ZrCu [Pnma]; r²SCAN; reflectance at a wavelength of 450 nm 45 %; reflectance at a wavelength of 550 nm 54 %; reflectance at a wavelength of 633 nm 56 %; reflectance at a wavelength of 650 nm 56 %
Mo8P5 [Pm]; r²SCAN; resistivity temperature coefficient α at 300 K 0.37 % per K; electrical resistivity at 77 K 14 micro-ohm cm; 8 nm wire resistivity at 300 K along the best of three axes 52 micro-ohm cm; current-weighted electron mean free path at 300 K 2.2 nm; Drude momentum relaxation time at 300 K 5.9 fs; electronic thermal conductivity κe at 300 K estimated using the Wiedemann-Franz law 7.6 W/m·K
K2ZnV2O7 (potassium zinc vanadium oxide) [P-421m, #113], (001) slab; r2SCAN+U; E_surf 0.38 J m-2
CaHf15O31 (calcium hafnium oxide) [P1, #1]; r2SCAN shifted to the HSE06 gap; direct optical absorption onset E_onset at 1 μm⁻¹ 5.19 eV; theoretical onset energy in excess of the band gap Eg 0.19 eV; direct optical absorption onset E_onset at 10 μm⁻¹ 6.47 eV; α_direct at λ = 589 nm 0.00 per μm; ideal solar cell efficiency for a 0.5 μm thick absorber with direct absorption only 0.0 %
monoclinic CuAl(001)/cubic LaH2(111); r2SCAN+rVV10; work of separation 1.90 J m-2; smallest cross-interface atomic separation 1.65 Å; ΔΦ (CuAl relative to LaH2) 1.90 eV
Cs3AcNp2O9 (cesium actinium neptunium oxide) [P-3m1, #164]; r2SCAN+U; shortest Np–O bond length 2.02 Å; shortest Ac–O bond length 2.52 Å; shortest Cs–O bond length 3.12 Å
BaSrSnGe (barium strontium tin germanide) [Amm2, #38]; PET-OMat-S (machine-learned potential); formation energy from the elements -0.64 eV atom⁻¹
Li2SeO4·H2O [P21, #4]; r²SCAN; formation energy from the elements -1.41 eV atom⁻¹; vs experimental value: formation enthalpy -1419 kJ/mol for Li2H2SeO5 (298.15 K, National Bureau of Standards evaluation of thermochemical measurements)